Calculated properties

Calculations on the (010) face of BaGa2S6Si [P1] (top layer S, then Ba, from the bulk band edges) with r²SCAN yield a surface ionization energy of 5.79 eV. With strained cells' stresses (r2SCAN), we obtain for MgN2Zr [I41/amd] a longitudinal elastic modulus (AMSET input) of 388 GPa. With r²SCAN, we obtain for M-NdO4Ta (remark: 4f levels left out) a formation energy relative to the convex hull of 0.0 meV/atom, a ρ of 8.11 g/cm³ and a DFT+SOC formation energy of -3.479 eV/atom. Calculations on C2CeO6Rb [C2/c] with r2SCAN+U yield a closest C–O contact distance of 1.27 angstrom, a closest Ce–O contact distance of 2.41 angstrom and a closest Rb–O contact distance of 2.92 angstrom. Calculations on Ti2I5Br [Amm2] with LDA yield a N(E) within ~0.2 eV of E_F of 0.873 states/eV per atom. With r²SCAN, we obtain for Al2GeH2O6 [C2/c] an Al RMS displacement per axis at 298 K of 0.062 angstrom, a Ge RMS displacement per axis at 298 K of 0.055 angstrom, an O RMS displacement per axis at 298 K of 0.072 angstrom and a H RMS displacement per axis at 298 K of 0.166 angstrom. With r²SCAN, we obtain for Sc5Co2PtIn2 [P4/mbm] a N(E_F) with SOC of 0.53 per eV per atom. With r²SCAN, we obtain for Au4Mg3Zn4 [Immm] a Fermi-level density of states of 0.32 per eV per atom. With r²SCAN, we obtain for NaO6Pr2Ru [P21/c] (remark: 4f levels left out) a formation energy relative to the convex hull of 0.0 meV/atom, a ρ of 6.36 g/cm³ and a net non-4f magnetic moment of 0.00 μB per formula unit. With r²SCAN, we obtain for CoIr2PdSi4 [Pm] an average distance between Si and its 6 nearest neighbours of 2.445 angstrom. Calculations on MnOSe6Y4 [P63mc] with r²SCAN yield a closest Y–O contact distance of 2.26 angstrom, a closest Mn–Se contact distance of 2.63 angstrom and a closest Y–Se contact distance of 2.82 angstrom. Calculations on a missing O atom in O6SnTi2 [P-31m] with r2SCAN with HSE06 band edges (remark: further charges may be stable) yield an E_ZPL (hole capture, initial charge 0) of 2.55 eV, a structural relaxation energy after a defect of charge 0 captures a hole of 1.12 eV, a ⟨ħω⟩ (h⁺ capture, initial q = 0) of 55 meV, a lower-bound estimate of the Huang–Rhys parameter S for hole trapping in charge state 0 of 20.5, a classical energy barrier for hole capture by multiphonon emission at charge 0 of 0.46 eV and an emission peak energy for radiative hole capture in charge state 0 of 1.43 eV. With r²SCAN, we obtain for CGe6Si5 [P3m1] (uniaxial strain ε = -1.5% along [0001]) a unit-cell parameter a of 3.839 angstrom, a unit cell dimension c of 18.50 angstrom, a ρ of 4.136 g/cm³, a mean distance to the closest neighbouring atom of 2.284 angstrom, a minimum distance from C to its nearest neighbors of 1.993 angstrom and a first-shell C bond distance (max.) of 1.993 angstrom. Calculations on AlCr3Hf2 [R-3m] with r²SCAN yield a Drude plasma energy ħΩ_p of 1.60 eV, a Fermi velocity v_F (rms) of 1.45 ×10⁵ m/s, an electrical resistivity times electron MFP of 29.9 ×10⁻¹⁶ Ω m², an ω_p,min of 1.48 eV, a Drude plasma energy (maximum over directions) of 1.81 eV and a resistivity × MFP along the best axis of 23.3 ×10⁻¹⁶ Ω m². Calculations on CGe2Si6Sn3 [C2] with PET-OMAD-S (machine-learned potential) yield a transverse acoustic velocity v_T in polycrystalline form of 2.938 km s⁻¹ and a Debye temperature derived from elastic moduli of 351.6 K. Calculations on FeP6Si [C2/m] with r²SCAN yield a mean Bader effective charge Q_B of Fe of 0.33 e, a mean Bader effective charge Q_B of Si of 1.92 e and a mean Bader effective charge Q_B of P of -0.37 e. Calculations on Ba3Lu4O9 [R3] (biaxially strained by -1.2% in the (10-10) plane) with GGA-PBEsol yield a lowest q = 0 optical phonon frequency ν_opt (minus sign if imaginary) of 35.34 1/cm, an orientationally averaged electronic relative permittivity ε_r,∞ of 4.429 and a n_∞ (orientational average) of 2.105. Calculations on AuCaFeP [P4/nmm] with r²SCAN yield an elastic stiffness constant C11 of 151 GPa, an elastic stiffness constant C12 of 69.4 GPa, an elastic stiffness constant C13 of 44.5 GPa, an elastic stiffness constant C33 of 97.8 GPa, an elastic stiffness constant C44 of 19.0 GPa and an elastic stiffness constant C66 of 74.6 GPa. Experiment gives CH6N4O4 (P21/c) a = 3.701, b = 13.875 Å (single crystal, 296 K, single-crystal X-ray diffraction, on the paper's own axes). With HSE06+D3, we obtain for CH6N4O4 [P21/c] (at p = 8 GPa) a unit-cell parameter a of 3.306 angstrom, a lattice constant b of 12.98 angstrom, a unit cell dimension c of 10.24 angstrom, a ρ of 2.151 g/cm³, a mean distance to the closest neighbouring atom of 1.120 angstrom and a minimum distance from O to its nearest neighbors of 1.244 angstrom. Calculations on BaFe2N4Sr2 [Immm] with r²SCAN yield a computed minimum vertical gap between the valence and conduction bands of 0.43 eV. Calculations on AgCaZn [Imm2] with r²SCAN yield a number of electrons in occupied 4d states per Ag atom of 9.9, an E_F-referenced center of mass of the occupied Ag 4d partial DOS of -5.13 eV, a number of electrons in occupied 3d states per Zn atom of 10 and an E_F-referenced center of mass of the occupied Zn 3d partial DOS of -7.42 eV. Calculations on NbS6Zr2 [C2/m] with r2SCAN+rVV10 yield a Zr-4d N(E_F) per eV per Zr atom of 0.35, a Nb-4d N(E_F) per eV per Nb atom of 1.33 and a S-3p N(E_F) per eV per S atom of 0.12. Calculations on YCuSnSe3 [Cmcm] with HSE yield a computed minimum vertical gap between the valence and conduction bands of 2.03 eV, a computed band gap with SOC of 1.63 eV and a computed minimum vertical band gap in the presence of SOC of 1.97 eV. With r2SCAN+U, we obtain for F9O3V4 [P1] a formation energy relative to the convex hull of 2 meV/atom and a ρ of 3.51 g/cm³.